r2SCAN+rVV10 predicts that MgCdSe₂ (P-4m2) has a compression modulus of 52 GPa.
Experiment gives CuInSe2 (I-42d) a bulk modulus of 72 GPa (X-ray diffraction in a diamond anvil cell). r²SCAN predicts that CuAu-ordered CuInSe₂ has a compression modulus of 61 GPa.